Calculated properties

We ran HSEsol on Ga2BN2P [Imm2, #44] (under uniaxial strain of +2% in the [001] direction, other dimensions fixed) and found that its computed energy band gap is 2.0 eV.
When Zr2Sn [P4/nmm, #129] is calculated with HSE12s, the computed energy band gap is 0.0 eV.
When CuFeO3 [R-3, #148] is calculated with HSE06, the computed energy band gap is 1.8 eV.
When hexagonal FeInO3 [P63/mmc] is calculated with HSE06, the computed energy band gap is 3.1 eV.
When Cs2CrO4 [Pnma, #62] is calculated with PBE, the computed energy band gap is 3.1 eV.
We ran HSE06 on a (110) film of Ta8Zn (ca. 14 Å thick, outermost tantalum exchanged for titanium) and found that its computed energy band gap is 0.0 eV.
When SmAl4C3N [C2/m] is calculated with revTPSS (remark: 4f levels left out), the computed energy band gap is 0.3 eV.
When C9H8OS [P212121] is calculated with HSE06, the computed energy band gap is 4.1 eV.
When GeTe (R3m) is measured, the band gap is 0.6 eV (distorted rock salt). We ran HSEsol on α-GeTe and found that its computed energy band gap is 0.6 eV.
When C9H7N5 [P-1] is calculated with DD-r2SCANH, the computed energy band gap is 6.4 eV.
When InHfS2 [R3m] is calculated with r2SCAN, the computed energy band gap is 0.0 eV.
We ran HSE06 on ZrPt4S7Se3 [P3m1, #156] (ε_biax = -0.8% in the (0001) plane) and found that its computed energy band gap is 0.2 eV.
We ran HSE06 on SrCaMnF6 [P312, #149] and found that its computed energy band gap is 5.4 eV.
Experimentally, KTiO(AsO4) (Pna21) has an optical gap of 3.29 eV (along a, polarized transmission). We ran r2SCANh on KTiO(AsO4) [Pna21] and found that its computed energy band gap is 4.6 eV.
We ran r2SCANh on K2PdMg2Cl8 [C2/m] and found that its computed energy band gap is 3.1 eV.
When FeAgO4 [I-4, #82] (ε_biax = +0.8% in the (100) plane) is calculated with PBEsol, the computed energy band gap is 0.0 eV.
We ran rev-vdW-DF2 on orthorhombic SiS2 (-1.5% [010] uniaxial strain) and found that its computed energy band gap is 2.5 eV.
We ran HSE06 on Cs2NaNdI6 [Fm-3m, #225] (remark: 4f levels left out) and found that its computed energy band gap is 4.0 eV.
When HfAs2S2 [R-3m, #166] is calculated with HSE06, the computed energy band gap is 0.1 eV.
When Ti5Pd9P7 [Amm2] is calculated with r2SCAN, the computed energy band gap is 0.0 eV.
When HgCd2S3 [I-4m2, #119] is calculated with HSE06, the computed energy band gap is 1.5 eV.
We ran HSE06 on Al3BP4 [Amm2, #38] and found that its computed energy band gap is 1.7 eV.
When ZrNb3(PO4)6 [R3] is calculated with r2SCAN, the computed energy band gap is 0.1 eV.
When NbGeC2 [P3m1] (on the lattice of NbSiC2) is calculated with PBEsol, the computed energy band gap is 0.0 eV.
In the lab, unstrained Ag2ZnSiS4 (monoclinic, Pc) shows a band gap of 3.28 eV (direct). When Ag2ZnSiS4 [I-4, #82] (ε_biax = -4.5% in the (001) plane) is calculated with AM05, the computed energy band gap is 1.9 eV.
We ran HSE06 on V4PbC2As [P-6m2, #187] and found that its computed energy band gap is 0.0 eV.
We ran PBEsol on Hf2CSn [R3m, #160] and found that its computed energy band gap is 0.0 eV.
When Sn2S3Se [C2/m] is calculated with GW (G0W0 from PBEsol), the computed energy band gap is 1.4 eV.
When LaYSb2O8 [I-4] is calculated with r2SCAN, the computed energy band gap is 3.3 eV.
We ran PBEsol on Mn3Fe3Pt2Ni2 [P4mm] and found that its computed energy band gap is 0.0 eV.
We ran PBEsol on SrAu2Zn2 [I4/mmm] and found that its computed energy band gap is 0.0 eV.
When NaCdAlF6 [Pnma, #62] is calculated with HSE06, the computed energy band gap is 7.1 eV.